Computed values

compound	symmetry	case	measured	theory	calculated band gap [eV]
Ba2LaRuO6	R-3	-	-	PBEsol+DMFT	1.42
SrHF	P4/nmm	-	-	HSE06	3.99
Co2Fe3Nb(PO4)6	R3	-	-	HSE06	3.71
ordered PuBr0.5Cl1.5	C2/m	-	-	r2SCAN+rVV10	0.09
As2Ga2S3Te3	R3m	-	-	rev-vdW-DF2	0.00
SrYMnSe4	P21/m	-	-	r2SCAN+rVV10	0.71
Ni5Pt7	Pmm2	-	-	HSE06	0.00
rocksalt ZrC	Fm-3m	-	-	PBEsol	0.00
beta-Ga2Se3	Cc	on the r2SCAN structure	band gap = 1.98 eV (β, 300 K, electrical)	G0W0@r2SCAN, plus r2SCAN's shift by spin-orbit coupling	2.41
MnPo	P4/nmm	-	-	HSE06	1.80
ZnSe	-	-	band gap = 2.67 eV (300 K, direct)	GW (G0W0@r2SCAN)	2.76
BN	R3m	-	BN (phase not stated): band gap = 5.8 eV (298 K)	HSE06	6.98
ZnNiCr4S8	F-43m	-	-	r2SCAN	0.33
Ba2AlV2F11	P32	-	-	HSE06	3.81
Ba3Al2ZrO8	P-3m1	-	-	r2SCAN	4.24
Cd2Ga2O5	R3m	-	-	HSE06	1.41
ScHO	F-43m	-	-	an optimally tuned hybrid	5.27
Cd11Zn4NbTe16	Fmm2	-	-	HSE06	0.56
Rb2In2(Te4O10)(TeO3)2	P-1	on the r2SCAN structure	-	HISS	4.86
Ca6ZrSe8	Fm-3m	-	-	HSE06	2.54
Ca2AuNi2	Immm	-	-	HSE06	0.00
MgSb2O6	C2/m	-	MgSb2O6 (P42/mnm): optical gap = 4.3 eV (powder, optical)	HSE06	3.28
BaRh2AsP	Cmcm	-	-	HSE06	0.00
Ba2YO4	I4/mmm	-	-	HSE06	0.00